Simulation summary

Crystal & Space group & System & experiment & Theory & Remark & Result \\
\hline
Sr5Ru4O15 & P-3c1 & - & - & r²SCAN shifted to the HSE06 gap & - & computed E$_{onset}$ − E$_g$ 0.12 eV; threshold energy for direct absorption of 10 per micrometer 2.07 eV; coefficient of direct absorption for 589 nm light 17 per μm; ideal solar cell efficiency for a 0.5 μm thick absorber with direct absorption only 24.3 % \\
AuInSnSe$_3$ & #63 & - & - & r²SCAN+rVV10 shifted to the HSE06 gap & - & computed E$_{onset}$ − E$_g$ 0.12 eV; threshold energy for direct absorption of 10 per micrometer 1.87 eV; coefficient of direct absorption for 589 nm light 22 per μm; ideal solar cell efficiency for a 0.5 μm thick absorber with direct absorption only 17.7 % \\
LaScHfIr$_2$ & #119 & - & - & DFT (r2SCAN) & - & enthalpy of formation -0.88 eV per atom \\
Ti$_6$RuTe$_2$ & #189 & - & - & DFT (r2SCAN) & - & position of the reflectivity dip 520 nm; reflectance at the dip 51 % \\
Co$_5$Ga$_2$As & #55 & - & - & DFT (r2SCAN) & - & net magnetic moment μ 0.00 μ_B/atom \\
Hf2Zr3Fe2 & C2/m & - & - & DFT (r2SCAN) & - & principal EFG component V$_{zz}$ at the Hf site -8.83 ×10²¹ V/m²; electric field gradient asymmetry η at the hafnium nucleus 0.68; absolute value of the nuclear quadrupole coupling constant of hafnium 719 MHz; highest-frequency Hf NQR line 147 MHz; principal EFG component V$_{zz}$ at the Fe site -3.28 ×10²¹ V/m²; electric field gradient asymmetry η at the iron nucleus 0.77 \\
Ti$_2$Pd$_9$Bi & #123 & - & - & DFT (r2SCAN) & - & mean Bader effective charge Q$_B$ of Ti 1.59 e; mean Bader effective charge Q$_B$ of Pd -0.42 e; mean Bader effective charge Q$_B$ of Bi 0.57 e \\
MoRh2Pt6 & P42/mnm & - & - & DFT (r2SCAN) & - & Mo 4d PDOS at E$_F$ (states/eV/Mo atom) 0.52; Rh 4d PDOS at E$_F$ (states/eV/Rh atom) 1.42; Pt 5d PDOS at E$_F$ (states/eV/Pt atom) 0.88 \\
In$_4$AlAs$_4$Sb & #44 & - & - & DFT (r2SCAN) & - & computed direct gap E$_g$,dir 0.220 eV \\
Zr2Br3Cl3 & Pm & - & - & r²SCAN+rVV10 & - & electron effective mass at 15° from the normal to the ab plane 1.1 m_0; electron mass 15° off the a-axis 2.5 m_0; effective mass of electrons along the crystallographic b axis 4.1 m_0 \\
VGe$_2$ & #140 & - & - & DFT (r2SCAN) & - & V 3d PDOS at E$_F$ (states/eV/V atom) 0.90; Ge 4s PDOS at E$_F$ (states/eV/Ge atom) 0.033; Ge 4p PDOS at E$_F$ (states/eV/Ge atom) 0.27 \\
Na2Tb2ZrSe6 & C2/m & - & - & r²SCAN+rVV10 & 4f levels left out & energy above the ground-state hull 25 meV per atom; crystal density 5.32 g/cm^3 \\
rhombohedral UBi$_{3}$Tl$_{3}$Se$_{8}$ & #166 & - & - & r²SCAN+rVV10 & - & occupation n_6s per Tl atom 1.9; occupied Tl 6s band center relative to the valence band maximum -4.67 eV; occupation n_6p per Tl atom 1.0; occupation n_6s per Bi atom 2.0; occupied Bi 6s band center relative to the valence band maximum -10.41 eV; occupation n_6p per Bi atom 2.3 \\
V$_2$CGe & #12 & - & - & DFT (PBEsol) & - & lowest q = 0 optical phonon frequency ν$_{opt}$ (minus sign if imaginary) 89.47 cm-1 \\
Cr2TeO6 & P42/mnm & (110) surface & - & HSE06, as a correction to r²SCAN+rVV10 & - & surface ionisation energy calculated with HSE06 7.75 eV; surface hybrid-functional (HSE06) electron affinity at the most stable facet 4.28 eV \\
CsKAg$_2$ZrS$_4$ & #3 & +2.4% isotropic strain within the (010) plane & - & r²SCAN+D3(BJ)-ATM & - & average volume per atom 28.7 Å³ per atom \\
Bi4Se5S & C2/m & - & - & r²SCAN + spin-orbit coupling & The undoped crystal's own electrons and holes change the coefficient by 10 μV/K or more up to 10²⁰ per cm³ at 300 K, up to 10²¹ at 600 K and up to 10²¹ at 900 K, and the second set's often at heavier doping and lower temperature too. Those values, of which some even have their sign reversed, hang on the overlap, and on giving electrons and holes the same relaxation time. r2SCAN can close a real gap. HSE06 gives these bands a gap of 0.07 eV & undoped σ/τ along the least conducting axis at 300 K 0.98 ×10¹⁸ per Ω m s; undoped σ/τ along the least conducting axis at 600 K 1.8 ×10¹⁸ per Ω m s; undoped σ/τ along the least conducting axis at 900 K 2.9 ×10¹⁸ per Ω m s \\
La$_2$InTe & #63 & temperature: 300, mass of: La, mass: 40.0 & - & Boltzmann equation in the hybrid HSE06, with La's mass set to 40 & without scattering by electrons; metallic, and in good metals electrons carry most of the heat; the lattice part leaves out scattering by electrons, so may be too high & b-axis lattice thermal conductivity κ$_{lat}$ at 300 K with mass substitution on one element (HSE06, phonon BTE) 4.67 W m⁻¹ K⁻¹; HSE06 phonon thermal conductivity in the c direction at 300 K from the Boltzmann transport equation with the mass of one atomic species changed 12.65 W m⁻¹ K⁻¹ \\
Zr$_2$Ni$_2$GaBi & #122 & - & - & DFT (r2SCAN) & - & mean phonon frequency ⟨ω⟩ for Zr atoms 173 cm-1; mean phonon frequency ⟨ω⟩ for Ni atoms 197 cm-1; mean phonon frequency ⟨ω⟩ for Ga atoms 163 cm-1; mean phonon frequency ⟨ω⟩ for Bi atoms 115 cm-1 \\
CuAgAuGa & #216 & - & - & DFT (r2SCAN) & - & enthalpy of formation -0.04 eV per atom \\
MgCd$_4$Te$_5$ & #160 & sulfur substituting for tellurium (STe) (site 5 of 5), sublattice concentration 1/20 & - & DFT (r2SCAN) & - & computed largest spacing between adjacent energy levels near the Fermi level 1.242 eV; computed HOMO-LUMO energy gap ΔE$_{HL}$ 1.242 eV \\
CaRh$_4$B$_4$ & #86 & - & - & DFT (r2SCAN) & - & occupation n_4d per Rh atom 8.2; normalized first moment of the occupied Rh 4d projected density of states about E$_F$ -3.51 eV; occupation n_2p per B atom 2.4; normalized first moment of the occupied B 2p projected density of states about E$_F$ -4.53 eV \\
TiCrFe & #38 & - & - & DFT (r2SCAN) & - & electronic DOS at the Fermi energy 0.74 per eV per atom \\
Ga3SbO6F2 & P-31c & - & - & rev-vdW-DF2 & - & average volume per atom 13.4 Å³ per atom \\
Sr4MgO5 & I4/mmm & - & - & OFR2 & doubtful: it includes the strain energy of another functional's geometry & enthalpy of formation -2.67 eV per atom \\
ErFeO3 & Pnma & at 300 K & - & r²SCAN+U & - & phonon thermal conductivity along the a axis 5.4 W m⁻¹ K⁻¹; b-direction phonon thermal conductivity k$_{ph}$ 4.8 W m⁻¹ K⁻¹; phonon thermal conductivity parallel to c 5.5 W m⁻¹ K⁻¹ \\
MgNbPt$_2$ & #123 & - & - & HSEsol & - & average volume per atom 15.4 Å³ per atom \\
Cu$_2$HfGa & #194 & - & - & DFT (r2SCAN) & - & CIELAB lightness L* 77; CIELAB a* 0.00; CIE 1976 b* coordinate 0.00; CIE 1976 a,b chroma 1 \\
Sc$_2$SnTe$_4$ & #166 & - & - & vdW-DF3-opt2 & - & crystal density 5.62 g/cm^3; E$_{hull}$ (compound itself excluded from the hull) 68 meV per atom \\
cubic Hf3N4 & I-43d & - & a = 6.702 Å (powder) & DFT (r2SCAN) & - & a-axis length 6.696 Å \\
Sr$_2$FeNbO$_6$ & #123 & - & - & DFT (r2SCAN) & - & average spin moment per Fe atom including induced moments 4.83 μ_B \\
MoRu$_4$Al$_3$ & #47 & - & - & SCAN+rVV10 & - & mean density of states in a window of roughly ±0.4 eV centred on E$_F$ 0.318 states/eV per atom \\